At the LDA level, Nb1 W1 (Pm-3m) (on the lattice of WMo) shows a N(E) within ~0.2 eV of EF of 0.490 states/eV per atom and an avg. Fermi velocity vF of 9.721 10⁵ m/s.
In experiments on unstrained Mg3NF3 (Pm-3m), the volume is 10.71 Å³/atom (diffraction). At the PET-OMAD-S (machine-learned potential) level, Mg3NF3 (Pm-3m) (+2.4% biaxial strain in the (111) plane) shows an average volume per atom of 11.1 Å^3/atom.